compound & space group & system & experimental value & theory & remark & result \\
\hline
ZnMnP & P4/nmm, No. 129 & - & - & PBEsol & doubtful: it relaxed to a cell whose proportions differ from the given one's by over 8% & polycrystalline shear wave velocity 3.343 km s⁻¹; elastic-constant Debye temperature T_D 475.3 K \\
Y8GeAs3Te4 & R-3m & - & - & r2SCAN+rVV10 & - & magnitude of the As quadrupole coupling constant 6.63 MHz; highest-frequency As NQR line 3.80 MHz \\
La2Ir3PdSb4 & P-4m2 & - & - & r²SCAN & - & ε″ (interband, 3 eV) 10; ε″ (interband, 5 eV) 8.0 \\
Zn₂Si₂SbPAs₂ & C2, No. 5 & - & - & HSE06 & - & calculated band gap 1.45 eV \\
AlTe & P6₃/mmc, No. 194 & - & - & r2SCAN+rVV10 & - & calculated band gap 1.08 eV \\
AgCuAl2S4 & I-42m & Ag vacancy & - & r2SCAN with HSE06 band edges & - & acceptor level (-/0) above E_v 0.25 eV; acceptor level (-/0) below E_c 2.33 eV \\
CdGa₄P₄S & R3m, No. 160 & O replacing P (O_P), on the 3a site, fractional coordinates 0, 0, 0.05 & - & HSE06 & - & donor level (0/+) above E_v 1.38 eV; donor level (0/+) below E_c 0.98 eV; acceptor level (-/0) above E_v 1.39 eV; acceptor level (-/0) below E_c 0.97 eV \\
PtIn2 & Fm-3m & - & - & r²SCAN & - & incompressibility 108 GPa \\
Y₃NiAu & C2/m, No. 12 & - & - & r²SCAN & - & plasma frequency ω_p 2.74 eV; √⟨v_F²⟩ 2.72 ×10⁵ m/s; λ × ρ_0 19.5 ×10⁻¹⁶ Ω m²; lowest free-carrier plasma energy 2.27 eV; largest principal plasma frequency 3.25 eV; figure of merit ρλ along the optimal transport axis 15.5 ×10⁻¹⁶ Ω m² \\
Dy/6H-SiC (0001̄) contact & - & - & - & r²SCAN & - & interfacial energy σ 0.70 J m⁻² \\
tetragonal LiOH (001)/orthorhombic SrCO₃ (101) & - & - & - & r2SCAN+rVV10 with HSE06 band edges & - & VBO (LiOH − SrCO₃) -0.0555 eV; CBO (LiOH − SrCO₃) -0.271 eV \\
Pd₂PtCd₂S₈ & C2/m, No. 12 & - & - & SevenNet-l3i5 (machine-learned potential) & - & wavenumber of the lowest-lying optical phonon at the Brillouin zone centre (negative if imaginary) 30.01 1/cm \\
In₂Te₃ & I4₁md, No. 109 & vacancy on the Te sublattice (V_Te), 8b site (0, 0.24, 0.23), under growth conditions most favorable to the defect & - & r2SCAN+rVV10 with HSE06 band edges & - & defect formation energy at the valence band maximum (q = +2) 1.08 eV; defect formation energy at the valence band maximum (q = +1) 1.94 eV; defect formation energy at the valence band maximum (q = 0) 1.54 eV; defect formation energy at the valence band maximum (q = -1) 2.78 eV; defect formation energy at the valence band maximum (q = -2) 4.11 eV \\
MgHf2Zr & P4mm & - & - & r²SCAN & - & spectral extent of optical hyperbolicity 0.00 eV; average interband ε₂ between 800 and 2500 nm 39 \\
CoTi₂Te₄ & C2/m, No. 12 & - & - & PBEsol+DMFT & - & largest lasting magnetic moment of any d shell in the paramagnetic regime 0.536 μ_B; maximum instantaneous local moment of a d shell 1.647 μ_B; quasiparticle mass enhancement 1/Z 1.563 \\
C23H32O6 & P1 & - & - & r2SCAN+rVV10 shifted to the HSE06 gap & - & n(589 nm) at 40° from c 1.58; index of refraction at 589 nm along a principal axis tilted 13° from a 1.65; refractive index for 589 nm light polarised at an angle of 36° to the b-axis 1.80 \\
Tl₂HgSiSe₄ & I4̄2m, No. 121 & - & - & r²SCAN & - & r2SCAN-calculated ε_inf 8.30 \\
K₂Sb₄S₇ & C2/c, No. 15 & calculated at 300 K & - & r2SCAN+rVV10 & - & frequency at 50% cumulative lattice thermal conductivity for 100 nm grains 30 1/cm; frequency at 90% cumulative lattice thermal conductivity for 100 nm grains 127 1/cm \\
Al₂GeO & I4̄2d, No. 122 & - & - & HSE06 + SOC & - & thermoelectric power of the undoped crystal parallel to the a axis at room temperature 16 uV/K; thermoelectric power of the undoped crystal parallel to the a axis at 600 K 19 uV/K; thermoelectric power of the undoped crystal parallel to the a axis at 900 K 18 uV/K; Seebeck coefficient along c at zero doping and T = 300 K -5 uV/K; Seebeck coefficient along c at zero doping and T = 600 K -12 uV/K; Seebeck coefficient along c at zero doping and T = 900 K -9 uV/K \\
BaSnP₂Se₈ & P3̄, No. 147 & - & - & r2SCAN+rVV10 & - & root-mean-square displacement of Ba along one axis at 0 K 0.048 angstrom; root-mean-square displacement of Sn along one axis at 0 K 0.041 angstrom; root-mean-square displacement of P along one axis at 0 K 0.048 angstrom; root-mean-square displacement of Se along one axis at 0 K 0.049 angstrom \\
NaFeClBr₃ & P1, No. 1 & - & - & PBEsol & doubtful & hole eff. mass (directional harmonic avg.) 2.916 mₑ \\
Ag2V3S6Te & P-62m & - & a = 5.535, c = 8.025 Å (293 K, X-ray diffraction) & r²SCAN & - & unit-cell edge length a 5.527 angstrom; lattice parameter c 8.050 angstrom \\
MgY₅Sc₄(110) slab & P4/mmm, No. 123 & 9.7 Å thick film & - & r²SCAN & - & near-Fermi-level density of states (DOS, window half-width ≈ 0.2 eV) 2.033 states/eV per atom \\
SrCoF₅ & C2/c, No. 15 & - & - & HSE06 & - & calculated band gap 4.37 eV \\